{"formula": "SbRu (Pnma, 8 atoms per cell, diffraction)", "source": "measured", "volume of the unit cell [Å³]": 145.2}
{"formula": "Eu2Si5N8 (Pmn21, 30 atoms per cell, 293 K, diffraction)", "source": "measured", "volume of the unit cell [Å³]": 363.3}
{"formula": "Mg (P63/mmc, 2 atoms per cell, diffraction)", "source": "measured", "volume of the unit cell [Å³]": 46.47}
{"formula": "PbS (galena, Fm-3m, Z = 4)", "source": "measured", "volume of the unit cell [Å³]": 207.9}
{"formula": "C3H7O2N (P212121, 52 atoms per cell, 123 K, diffraction)", "source": "measured", "volume of the unit cell [Å³]": 423.1}
{"formula": "BaC2S2O6F6 (C2/c, 68 atoms per cell, diffraction)", "source": "measured", "volume of the unit cell [Å³]": 1018}
{"formula": "PrP (NaCl type, Fm-3m, Z = 4, 298 K)", "source": "measured", "volume of the unit cell [Å³]": 202.3}
{"formula": "TiCoO3 (ilmenite, R-3, hexagonal axes, 30 atoms per cell)", "source": "measured", "volume of the unit cell [Å³]": 309.7}